Simulation summary

compound  symmetry  system  theory  remark  calculated VBM–CBM gap [eV]  experiment
ZrNbAs2  No. 186  -  HSE06  -  0.00  -
Y2Mn3Ni  R-3m  -  LDA  -  0.00  -
ScIn2F5  No. 15  -  HSE06  -  2.76  -
ordered GaTe0.5Se0.5  No. 164  -  HSE06+D3  -  0.98  GaTe0.5Se0.5 (alloy, monoclinic, C2/m): band gap = 1.8 eV (nanostructure, photoluminescence)
Si3B2N6  No. 167  -  HSE06  -  2.73  -
KLi2Bi  No. 59  -  LDA  -  0.46  -
VCu8  No. 139  -  HISS  not the ground state  0.00  -
Cs4(O2)3  No. 1  -  r²SCAN  -  0.00  -
SrGe2  P-3m1  on the r2SCAN structure  HSE06  -  0.00  -
Ti6GaC5Sb  No. 164  -  r²SCAN  -  0.00  -
ZrMoGe  Pnma  (001) surface, 16.6 Å film  HSE06  -  0.00  -
AlNbO4  No. 109  with the lattice vectors of GaNbO4  revPBE0  -  4.40  -
Sr3Th3NpN8  No. 166  -  HSE06  -  2.42  -
RbUNbO6  Imma  -  HSE06  -  3.42  -
Pd5SnTe  P4/mmm  -  HSE06  -  0.00  -
Zr3N2O3  No. 63  -  RS-DDH+SOC  -  4.35  -
TiMoReS6  No. 156  -  HISS  -  0.00  -
VS2F5  No. 1  -  r2SCAN+U+rVV10  -  0.00  -
chalcopyrite CuGaSe2  -  -  HSE06  -  1.37  band gap = 1.7 eV (chalcopyrite, direct)
LaY2Bi3  Immm  -  HSE06  -  0.00  -
In7N3As3Sb  No. 44  -2.4% [001] uniaxial strain  r²SCAN  -  0.00  -
Ca3NP  No. 194  -  HSE06  -  1.39  -
zircon DyVO4  -  -  HSE06+D3  4f levels left out  4.61  optical gap = 3.72 eV (roughly, at an unstated temperature, by diffuse reflectance, on a polycrystal)
MnAl2  No. 123  with the lattice vectors of MnGa2  HSE06  -  0.00  -
KNaMg2P2  No. 99  -  HSE06  -  2.18  -
Li2In2GeS6  No. 9  -  r2SCANh  -  3.14  band gap = 3.45 eV (powder)
CsRbCu4F12  No. 31  -  HSE06  -  0.91  -
SrPt2SnSi  P4/nmm  -  r²SCAN  -  0.00  -
chalcopyrite CuGaS2  No. 122  -  HSE06+D3  -  2.34  band gap = 2.5 eV (chalcopyrite, 298 K, direct)
NbN2F4  No. 2  -  PBEsol+DMFT  -  1.07  -
Ni2Mn3O8  No. 12  -  HSE06  -  2.85  -
NbCo2Ga(110)  No. 225  8.3 Å thick film  r²SCAN  -  0.00  -